First-principles data

PBEsol+DMFT run on Hf3VN (#221), same cell size and shape as Hf3TiN finished: electronic specific-heat coefficient γ = 17.030 mJ/(mol K²)
PBEsol+DMFT run on YTiGe (#129) finished: electronic specific-heat coefficient γ = 8.418 mJ/(mol K²)
PBEsol+DMFT run on Fe7Ni3 (#12), uniaxial strain ε = +2% along [001] finished: electronic specific-heat coefficient γ = 214.2 mJ/(mol K²)
PBEsol+DMFT run on TiTaIn2 (#123) finished: electronic specific-heat coefficient γ = 7.912 mJ/(mol K²)
PBEsol+DMFT run on TaCo4Al3 (#139) finished: electronic specific-heat coefficient γ = 37.512 mJ/(mol K²)
PBEsol+DMFT run on ordered Mn3Si1.5Ge0.5 (#160), at 12 GPa finished: electronic specific-heat coefficient γ = 39.065 mJ/(mol K²)
PBEsol+DMFT run on Cr6Al2GaB6 (#12) finished: electronic specific-heat coefficient γ = 22.86 mJ/(mol K²)
PBEsol+DMFT run on HfWMn4 (#216) finished: electronic specific-heat coefficient γ = 35.088 mJ/(mol K²)
PBEsol+DMFT run on TiIrCuAl5 (P3m1), +1% biaxial strain in the (0001) plane finished: electronic specific-heat coefficient γ = 8.392 mJ/(mol K²)
PBEsol+DMFT run on TaFe2Ga (Fm-3m) finished: electronic specific-heat coefficient γ = 0.800 mJ/(mol K²)
PBEsol+DMFT run on SrNi2Zn3 (#191) finished: electronic specific-heat coefficient γ = 8.970 mJ/(mol K²)
PBEsol+DMFT run on BaPdCuSb2 (P4/nmm), (100) surface, 4.7 Å film finished: electronic specific-heat coefficient γ = 3.945 mJ/(mol K²)
PBEsol+DMFT run on Hf5Mn4Cu (#123) finished: electronic specific-heat coefficient γ = 43.65 mJ/(mol K²)
PBEsol+DMFT run on OsPdAs (#216) finished: electronic specific-heat coefficient γ = 3.039 mJ/(mol K²)
PBEsol+DMFT run on Mn3Ni (#187) finished: electronic specific-heat coefficient γ = 23.352 mJ/(mol K²)
PBEsol+DMFT run on D022 trinickel aluminide (Ni3Al) finished: electronic specific-heat coefficient γ = 16.260 mJ/(mol K²) [measured: Ni3Al (Cu3Au type, Pm-3m): Sommerfeld coefficient 26 mJ/(mol K²)]
PBEsol+DMFT run on VPt2SSe5 (Cm) finished: electronic specific-heat coefficient γ = 61.659 mJ/(mol K²)
PBEsol+DMFT run on NiPt2Cu3 (#47) finished: electronic specific-heat coefficient γ = 24.348 mJ/(mol K²)
PBEsol+DMFT run on LaNi2PC (Cmcm) finished: electronic specific-heat coefficient γ = 12.040 mJ/(mol K²)
PBEsol+DMFT run on Zr2Co (#139), same cell size and shape as Ti2Co finished: electronic specific-heat coefficient γ = 7.455 mJ/(mol K²) [measured: unstrained Zr2Co (I4/mcm): Sommerfeld coefficient 27.99 mJ/(mol K²) (at a low temperature, by calorimetry)]
PBEsol+DMFT run on RuBiO3 (Pm-3m), on the lattice of CrBiO3 finished: electronic specific-heat coefficient γ = 13.345 mJ/(mol K²)
PBEsol+DMFT run on TiN (titanium(III) nitride) (#194) finished: electronic specific-heat coefficient γ = 2.296 mJ/(mol K²) [measured: TiN (Fm-3m): Sommerfeld coefficient 2.5 mJ/(mol K²) (low-temperature specific heat)]
PBEsol+DMFT run on RhCo2Ir6 (#71) finished: electronic specific-heat coefficient γ = 29.457 mJ/(mol K²)
PBEsol+DMFT run on Fe6BSi2 (#189), (0001) biaxial strain, ε = +1.5% finished: electronic specific-heat coefficient γ = 199.80 mJ/(mol K²)